Crystal; Symmetry; Case; lab value; Method; Remark; Result
ScPdCoIn; F-43m; -; -; PBEsol; -; K_0 134 GPa
Rb2K2HgSb2; R-3m; -; -; r2SCAN+rVV10; -; "Rb root mean square displacement (1D RMSD) at 0 K 0.063 Å; K root mean square displacement (1D RMSD) at 0 K 0.072 Å; Hg root mean square displacement (1D RMSD) at 0 K 0.045 Å; Sb root mean square displacement (1D RMSD) at 0 K 0.049 Å"
Fe₉Ge; C2/m; under an applied pressure of 5 GPa; -; PET-OMat-S (machine-learned potential); -; min. optical phonon freq. at Γ (imag. as negative) 137.7 cm⁻¹
GdICl2; P21/m; -; -; HSE06; -; calculated direct band gap 3.46 eV
ScInAlN₃; P3m1; (0001)-plane biaxial strain: -1%; -; QSGW; -; calculated band gap 3.34 eV
Cd2YBiO6; R3; -; -; WC; -; calculated minimum direct energy gap 1.079 eV
PbCe₂Si₂S₈; Cc; -; PbCe2Si2S8 (R-3c): density = 4.243 g/cm³ (from X-ray cell); r2SCAN; -; "energy above the convex hull 0.0 meV per atom; crystal binding energy relative to isolated atoms 4.81 eV/atom; mass density 4.17 g/cm³; SOC-corrected formation energy -1.427 eV/atom"
Sr₅Zn₆; Cmmm; -; -; r2SCAN; -; "unscreened Drude plasma energy 3.82 eV; lowest bare plasma energy over all polarisations 2.50 eV; lowest plasmon energy 9.95 eV; LSPR quality factor −ε′/ε″ (λ = 633 nm) 1.1; α_s (opaque sample) 30 %; light transmittance τ_v of a 10 nm layer 47 %"
Ca₅Pd₄; C2/m; -; -; r2SCAN; -; worst-axis ρ_0λ 31.4 ×10⁻¹⁶ Ω m²
Cu₂HgGeTe₂Se₂; C2; -; -; r2SCAN+rVV10; -; average volume per atom 25.4 Å3/atom
CsRbNa₂Cd₂O₄; Cm; -; -; LMBJ; -; CBM effective mass 0.46 m_0
alpha-diplatinum silicide; -; -; volume = 15.49 Å³/atom (diffraction); r2SCAN; -; average volume per atom 15.4 Å3/atom
Y₅Sn₂Se₅; I4/mmm; -; -; r2SCAN; -; net spin moment 0.00 Bohr magnetons per atom
Cu2I3; Cc; (010) surface, 18.4 Å film; -; HSE06; doubtful: it includes the strain energy of another functional's geometry; surface energy 0.10 J/m2
ScGaAl₂O₆; C2/c; -; -; HSE06; -; "high-frequency dielectric constant 3.31; optical index n 1.82; birefringence 0.060; reflectance in the transparent region below the gap 0.085; electronic polarizability 11.0 Å³ per formula unit"
rock salt barium selenide; -; using the r2SCAN-rVV10 relaxed structure; band gap = 3.6 eV; r2SCAN0; -; calculated band gap 3.71 eV